Calculated properties

Calculations on C$_{16}$H$_{13}$F$_6$N$_5$O in P1, No. 1 with r2SCAN+rVV10 yield an average volume per atom of 9.3 A^3/atom. When it is measured, the volume is 9.74 Å³/atom (100 K, diffraction). Calculations on K$_3$Ag$_2$AuAs$_2$ in P1, No. 1 with DFT (r2SCAN) yield an average volume per atom of 27.6 A^3/atom. With DFT (r2SCAN), we obtain for La$_2$CoZnN in P4/mmm, No. 123 an average volume per atom of 20.4 A^3/atom. Calculations on Ba$_2$ZnZrS$_5$ in Cmc2$_1$, No. 36 with r2SCAN+rVV10 yield an average volume per atom of 24.7 A^3/atom. With DFT (r2SCAN), we obtain for Cd$_3$HgS$_4$ in R3m, No. 160 ((11$\bar{2}$0) in-plane biaxial strain of +1%) an average volume per atom of 25.9 A^3/atom. With B1WC, we obtain for Ba$_4$SO$_3$ in P$\bar{4}$3m, No. 215 an average volume per atom of 28.3 A^3/atom. With r2SCAN+rVV10, we obtain for CsRb$_2$CuO$_2$ in Pnnm, No. 58 an average volume per atom of 23.9 A^3/atom. Calculations on Al7C in R-3 with DFT (r2SCAN) yield an average volume per atom of 14.8 A^3/atom. With DFT (r2SCAN), we obtain for Na$_2$CePaS$_4$ in P2/m, No. 10 an average volume per atom of 24.1 A^3/atom. Calculations on BaLa$_7$Mg$_5$Nb$_3$O$_{24}$ in Cm, No. 8 with DFT (r2SCAN) yield an average volume per atom of 12.7 A^3/atom. Calculations on Hg$_3$SeTe$_2$ in P6$_3$mc, No. 186 with WC yield an average volume per atom of 32.6 A^3/atom. With DFT (r2SCAN), we obtain for Cr4Al2SiC in P-6m2 (at 6 GPa) (remark: doubtful) an average volume per atom of 11.8 A^3/atom. Calculations on AgNaIn$_2$Te$_4$ in I$\bar{4}$, No. 82 with DFT (r2SCAN) yield an average volume per atom of 36.1 A^3/atom. Calculations on Rb$_2$GeH$_5$F in I4mm, No. 107 with DFT (LDA) yield an average volume per atom of 14.1 A^3/atom. With DFT-PBEsol, we obtain for Pd$_4$Co$_4$Si$_3$Ge in I4mm, No. 107 an average volume per atom of 12.6 A^3/atom. With WC, we obtain for Si3NbO8 in Cmmm an average volume per atom of 8.8 A^3/atom. Calculations on KTlFe$_2$I$_8$ in C2/m, No. 12 with r2SCAN+U+rVV10 yield an average volume per atom of 41.9 A^3/atom. Calculations on Sr$_2$Se$_3$ in I4$_1$md, No. 109 with DFT (LDA) yield an average volume per atom of 26.3 A^3/atom. With MS2, we obtain for Ba3Tb2P4S16 in Pbcn an average volume per atom of 25.4 A^3/atom. In experiments on it, the volume is 24.74 Å³/atom (293 K, diffraction). Calculations on AgBiCu2F8 in I422 with DFT (r2SCAN) yield an average volume per atom of 13.4 A^3/atom. With r2SCAN+rVV10, we obtain for Cs2TlRuI6 in R-3 an average volume per atom of 41.9 A^3/atom. Calculations on Sr5LaN4 in C2/m with DFT (r2SCAN) yield an average volume per atom of 24.1 A^3/atom. With DFT (r2SCAN), we obtain for SrLaPd$_2$ in P2$_1$/m, No. 11 an average volume per atom of 26.6 A^3/atom. With vdW-DF3-opt1, we obtain for CdZn$_3$S$_2$Te$_2$ in R3m, No. 160 an average volume per atom of 25.0 A^3/atom. Calculations on La$_3$SiTe$_2$ in Fddd, No. 70 with r2SCAN+rVV10 yield an average volume per atom of 32.8 A^3/atom. Calculations on Li$_3$H$_3$I$_2$ClBr$_3$ in Cm, No. 8 with DFT (LDA) yield an average volume per atom of 21.6 A^3/atom. With r2SCAN+U, we obtain for CuPtO2 in Pmna an average volume per atom of 11.8 A^3/atom. Calculations on Ba2SrZn in P4/mmm with DFT (r2SCAN) yield an average volume per atom of 47.4 A^3/atom. Calculations on NaHg$_2$GaS$_4$ in I$\bar{4}$2m, No. 121 with r2SCAN0+SOC yield an average volume per atom of 24.0 A^3/atom. Calculations on YScZn6 in P4/mmm with DFT (r2SCAN) yield an average volume per atom of 16.7 A^3/atom. With DFT (r2SCAN), we obtain for YFe$_4$P$_{12}$ in Im$\bar{3}$, No. 204 an average volume per atom of 13.7 A^3/atom. With MS-B86bl, we obtain for PbB$_2$HfSe$_6$ in R$\bar{3}$, No. 148 an average volume per atom of 25.9 A^3/atom.